Simulation summary

1. ordered Sc$_3$Si$_{0.5}$Ge$_{0.5}$C (#225), +1.6% equibiaxial strain in (001): SevenNet-0 (machine-learned potential) (remark: without LO-TO splitting) maximum zone-center phonon frequency (no LO-TO splitting) 610 cm⁻¹
2. CZGS (#40): PET-MAD-S 1.6 (machine-learned potential) (remark: without LO-TO splitting) maximum zone-center phonon frequency (no LO-TO splitting) 378 cm⁻¹
3. ScZr$_2$ (#139): PBEsol (remark: without LO-TO splitting) maximum zone-center phonon frequency (no LO-TO splitting) 159 cm⁻¹
4. CoCu$_6$ (#69): EAM (force field) (remark: doubtful: it relaxed to a cell whose proportions differ from the given one's by over 8%; without LO-TO splitting) maximum zone-center phonon frequency (no LO-TO splitting) 263 cm⁻¹
5. La$_4$MgO$_{12}$Ti$_3$ (#2): r2SCAN+U (remark: without LO-TO splitting) maximum zone-center phonon frequency (no LO-TO splitting) 675 cm⁻¹
6. cadmium silicon diphosphide (#122), ε_[100] = +0.5%, uniaxial: PBEsol (remark: without LO-TO splitting) maximum zone-center phonon frequency (no LO-TO splitting) 475 cm⁻¹
7. ordered K$_2$Te$_{0.5}$Se$_{0.5}$ (#123), constrained to the Rb$_4$TeSe lattice: HISS+SOC (remark: without LO-TO splitting) maximum zone-center phonon frequency (no LO-TO splitting) 131 cm⁻¹
8. AsPd$_5$V (#123): LDA (remark: without LO-TO splitting) maximum zone-center phonon frequency (no LO-TO splitting) 256 cm⁻¹
9. iron(III) phosphate (#61): r2SCAN+U (remark: without LO-TO splitting) maximum zone-center phonon frequency (no LO-TO splitting) 1174 cm⁻¹
10. Mg$_2$Pt$_3$Sc (#123): MACE-MPA-0 (machine-learned potential) (remark: without LO-TO splitting) maximum zone-center phonon frequency (no LO-TO splitting) 328 cm⁻¹
11. L12 FePd$_3$ (#221), +3% equibiaxial strain in (110): r2SCAN (remark: without LO-TO splitting) maximum zone-center phonon frequency (no LO-TO splitting) 227 cm⁻¹
12. Hg$_3$Pb$_3$Se$_5$Te (#156): r2SCAN (remark: without LO-TO splitting) maximum zone-center phonon frequency (no LO-TO splitting) 167 cm⁻¹
13. NbRu2Al (Fm-3m), +1% biaxial strain in the (001) plane: r2SCAN (remark: without LO-TO splitting) maximum zone-center phonon frequency (no LO-TO splitting) 307 cm⁻¹
14. Ca$_2$CuO$_3$ScSe (#129): r2SCAN (remark: has imaginary modes; without LO-TO splitting) maximum zone-center phonon frequency (no LO-TO splitting) 687 cm⁻¹
15. LaIrGaSi (Cmcm): HSE06 (remark: without LO-TO splitting) maximum zone-center phonon frequency (no LO-TO splitting) 329 cm⁻¹
16. Ca$_3$O$_{12}$Ta$_2$Zr$_2$ (#2): r2SCAN (remark: without LO-TO splitting) maximum zone-center phonon frequency (no LO-TO splitting) 867 cm⁻¹
17. Pd$_2$Ta (#71), ε_[001] = -0.75%, uniaxial: r2SCAN (remark: without LO-TO splitting) maximum zone-center phonon frequency (no LO-TO splitting) 209 cm⁻¹
18. Cd$_2$CuTi$_2$Zr (#139): r2SCAN (remark: without LO-TO splitting) maximum zone-center phonon frequency (no LO-TO splitting) 214 cm⁻¹
19. cobalt disilicide (#140): PBEsol (remark: without LO-TO splitting) maximum zone-center phonon frequency (no LO-TO splitting) 435 cm⁻¹
20. BaN$_2$Zr (#129): PBEsol (remark: without LO-TO splitting) maximum zone-center phonon frequency (no LO-TO splitting) 706 cm⁻¹
21. RbLiCl2 (Cmcm): PBEsol (remark: without LO-TO splitting) maximum zone-center phonon frequency (no LO-TO splitting) 379 cm⁻¹
22. VS2 (R-3m), on the lattice of NbS2: rVV10 (remark: without LO-TO splitting) maximum zone-center phonon frequency (no LO-TO splitting) 329 cm⁻¹ [expt.: unstrained VS2 (P-3m1): highest zone-centre phonon 390 cm⁻¹ (powder, 5 K, far-infrared absorption in a CsI pellet)]
23. Cu2SiS3 (Cmc21), -3% biaxial strain in the (001) plane, other dimensions held: r2SCAN (remark: without LO-TO splitting) maximum zone-center phonon frequency (no LO-TO splitting) 589 cm⁻¹
24. cubic monocalcium silicate perovskite (#221), +4.5% equibiaxial strain in (110): HSE06 (remark: without LO-TO splitting) maximum zone-center phonon frequency (no LO-TO splitting) 707 cm⁻¹
25. ordered K$_{0.5}$Rb$_{0.5}$AlSe$_2$ (#6): PBEsol (remark: without LO-TO splitting) maximum zone-center phonon frequency (no LO-TO splitting) 445 cm⁻¹
26. La$_6$OSTe$_4$ (#12): PBEsol (remark: without LO-TO splitting) maximum zone-center phonon frequency (no LO-TO splitting) 274 cm⁻¹
27. Ge$_2$Ni$_2$Si$_2$Ti$_5$ (#156): PET-OMat-S (machine-learned potential) (remark: without LO-TO splitting) maximum zone-center phonon frequency (no LO-TO splitting) 349 cm⁻¹
28. GeO$_6$SeSr (#149), constrained to the SrGeTeO$_6$ lattice: r2SCAN (remark: without LO-TO splitting) maximum zone-center phonon frequency (no LO-TO splitting) 704 cm⁻¹
29. ordered In$_{0.5}$Al$_{0.5}$P$_{0.25}$As$_{0.75}$ (#115), -1% equibiaxial strain in (110): HSE12 (remark: without LO-TO splitting) maximum zone-center phonon frequency (no LO-TO splitting) 384 cm⁻¹
30. Si$_6$TaVZr (#3): PBEsol (remark: without LO-TO splitting) maximum zone-center phonon frequency (no LO-TO splitting) 417 cm⁻¹
31. ordered TiS$_{0.5}$Se$_{0.5}$Te (#156), -1.2% equibiaxial strain in (0001): r2SCAN+rVV10 (remark: without LO-TO splitting) maximum zone-center phonon frequency (no LO-TO splitting) 351 cm⁻¹
32. F$_8$InPd$_2$ (#12), ε_[010] = +0.5%, uniaxial: r2SCAN (remark: without LO-TO splitting) maximum zone-center phonon frequency (no LO-TO splitting) 597 cm⁻¹